DFT results

Formula & Space group & Case & Method & Result & lab value \\
\hline
R-3m PtCoO2(01-12) on F-43m SiGe(110) & - & - & r2SCAN+rVV10 & shortest distance across 1.73 Å; interface dipole 0.363 eV & - \\
orthorhombic ordered Cu3Ga0.5Al0.5 & Pmm2 & - & DFT-r2SCAN & bulk modulus 151 GPa & - \\
orthorhombic indium(III) oxide & Pbcn & -1.5% equibiaxial strain in (010) & PBE0-1/3 & volume 11.9 Å³/atom & unstrained In2O3 (R-3c): volume 12.61 Å³/atom (diffraction) \\
Ag2FeGeS4 & I-4 & - & DFT-r2SCAN & energy above hull 0.0 meV/atom; cohesive energy 3.65 eV/atom; density 4.58 g/cm³ & - \\
monoclinic Tl2Sc2SnS6 & C2/m & - & r2SCAN+rVV10 & electrons per atom (filled shells, Sn 5p) 2.0; electrons per atom (filled shells, S 3p) 4.7; band centre from the valence band top (filled shells, S 3p) -2.47 eV & - \\
monoclinic FeNbO4 & P2/c & +2% biaxial strain in the (001) plane & DFT-r2SCAN & lattice constant a 4.753 Å; lattice constant b 5.742 Å; lattice constant c 4.896 Å; density 5.288 g/cm³; mean distance to the nearest neighbour 1.927 Å; shortest distance from Nb to its first shell of neighbours 1.888 Å & FeNbO4 (monoclinic, ordered wolframite type, P2/c): a = 4.65, b = 5.616, c = 4.996 Å (powder, 300 K, XRD Rietveld refinement, on the paper's own axes) \\
MgCdTe2 & R3m & - & r2SCAN shifted to the HSE06 gap+SOC & computed onset above band gap 0.12 eV; onset of direct absorption at 10 per μm 3.22 eV; direct absorption at 589 nm 1.2 per μm; efficiency of an ideal solar cell 0.5 μm thick by direct absorption 20.4 % & - \\
orthorhombic Sr(VO)2(PO4)2 & Fdd2 & - & r2SCAN+U & shear modulus 67 GPa; Young's modulus 168 GPa & - \\
orthorhombic GaIrS & Pmn2_1 & - & r2SCAN shifted to the HSE06 gap & computed onset above band gap 0.29 eV; onset of direct absorption at 10 per μm 1.80 eV; direct absorption at 589 nm 29 per μm; efficiency of an ideal solar cell 0.5 μm thick by direct absorption 23.6 % & - \\
orthorhombic La2Ir2Cu & Immm & - & PBEsol+SOC & resistivity rise at 300 K 0.34 % per K; resistivity at 77 K 11 μΩ cm; resistivity of 8nm wire along best of three axes at 300 K 51 μΩ cm; current weighted mean free path at 300 K 3.5 nm; Drude lifetime at 300 K 7.0 fs; electronic thermal conductivity by Wiedemann Franz at 300 K 15 W/(m K) & - \\
Al2Sn2S5 & Pna21 & - & DFT-HSE06 & computed band gap 2.40 eV & - \\
monoclinic LaAgSnTe3 & P2_1/m & holes & HSE06+SOC & Seebeck coefficient at 600 K (doping 1e+18 per cm³) 478 μV/K; Seebeck coefficient at 600 K (doping 1e+19 per cm³) 284 μV/K; Seebeck coefficient at 600 K (doping 1e+20 per cm³) 120 μV/K; Seebeck coefficient at 600 K (doping 1e+21 per cm³) 39 μV/K & - \\
trigonal Sc2ZnGa3 & P3m1 & - & DFT-r2SCAN & absorption of a small sphere in water (400 to 700 nm) 12 μm²/μm³; absorption of a small sphere in water (700 to 1350 nm) 3.6 μm²/μm³ & - \\
monoclinic InGa2As2Sb & Cm & - & r2SCAN+D4 & volume 26.2 Å³/atom & - \\
tetragonal Rh2HfGa & P4/mmm & - & DFT-r2SCAN & states at Fermi level with spin-orbit coupling 0.36 per eV per atom & - \\
Fe3Pt2 & - & (001) film, about 9 Å thick ({100} on the underlying cubic axes), with Ru for the outermost Fe & DFT (LDA) & computed band gap 0.00 eV & - \\